Task: estimate the LDA result for the gold lanthanum oxide AuLaO$_2$ in R$\bar{3}$m.
Answer: V/N 18.6 Å3/atom

Q: What does r²SCAN give for Li3SbO4 in I-43m?
A: The V/N is 9.4 Å3/atom.
In experiments on Li3SbO4 (P2/c), the volume is 9.49 Å³/atom (293 K, diffraction).